compound & space group & system & theory & remark & result & experiment \\
\hline
orthorhombic Mn$_4$Pd$_5$In & Pmmm & - & r²SCAN + spin-orbit coupling & - & magnetic anisotropy constant 0.23 MJ/m³; magnetic anisotropy energy 0.054 meV per magnetic atom & - \\
largely disordered thallium on zirconia, with 7 O/nm² at the interface & - & - & r²SCAN with HSE06 band edges & a learned potential made the glass; doubtful & hole barrier 2.721 eV & - \\
triclinic In$_2$CrMnO$_6$ & P1 & neutral oxygen vacancy (site 1 of 6), supercell size: 30 atoms, reference: pure elements & r²SCAN+rVV10 & - & defect formation energy 4.6 eV & - \\
Lu6Ge4O17 & P2/c & - & HSE06 hybrid DFT & - & calculated band gap 5.4 eV & - \\
Ba2MgAu4Si3 & P-4m2 & - & DFT (PBEsol) & - & density of states within about 0.4 eV of the Fermi level 0.420 states/eV per atom & - \\
trigonal La$_2$Ag$_2$SiSn & P3m1 & - & PET-OMat-S (machine-learned potential) & - & lowest optical phonon at the zone centre (negative if imaginary) 59.89 cm⁻¹ & - \\
rock-salt LiBr & Fm$\bar{3}$m & - & r²SCAN + spin-orbit coupling & - & r2SCAN gap with the coupling 5.70 eV & band gap 7.6 eV \\
orthorhombic YVO$_3$ & - & (121)-oriented surface & r²SCAN+U & with the H2O split & adsorption energy of H2O on a metal or metalloid ion less that of NH3 -0.49 eV & - \\
rhombohedral BiScSe$_2$ & R$\bar{3}$m & - & r²SCAN+rVV10 & - & absorption of a small sphere in water (400 to 700 nm) 14 μm²/μm³; absorption of a small sphere in water (700 to 1350 nm) 12 μm²/μm³ & - \\
HgGaAlSiAs4 & P222 & (011) surface & r2SCAN meta-GGA & - & surface energy 0.6 J/m² & - \\
trigonal NiPdBi$_2$ & P$\bar{3}$m1 & - & r2SCAN meta-GGA & - & states at the Fermi level per eV per atom of its element (Ni 3d) 0.71; states at the Fermi level per eV per atom of its element (Pd 4d) 0.35; states at the Fermi level per eV per atom of its element (Bi 6s) 0.066; states at the Fermi level per eV per atom of its element (Bi 6p) 0.47 & - \\
orthorhombic KAg$_2$F$_3$ & Cmc2$_1$ & - & r²SCAN shifted to the HSE06 gap & - & calculated onset above band gap 1.06 eV; onset of direct absorption at 10 per μm 4.59 eV; direct absorption at 589 nm 0.00 per μm; efficiency of an ideal solar cell 0.5 μm thick by direct absorption 1.7 % & - \\
CdTiSeO6 & P312 & - & LDA+U & - & lowest optical phonon at the zone centre (negative if imaginary) 82.26 cm⁻¹ & - \\
orthorhombic V$_{12}$Zn$_3$Ga & Pmmm & - & r2SCAN meta-GGA & - & resistivity times mean free path along worst axis 29.7 ×10⁻¹⁶ Ω m² & - \\
Ir2CoAl4 & R-3m & - & r2SCAN meta-GGA & - & lowest optical phonon at the zone centre (negative if imaginary) 76.58 cm⁻¹ & - \\
La3Pt3Zn & Cmcm & - & r2SCAN meta-GGA & - & calculated band gap 0.0 eV & - \\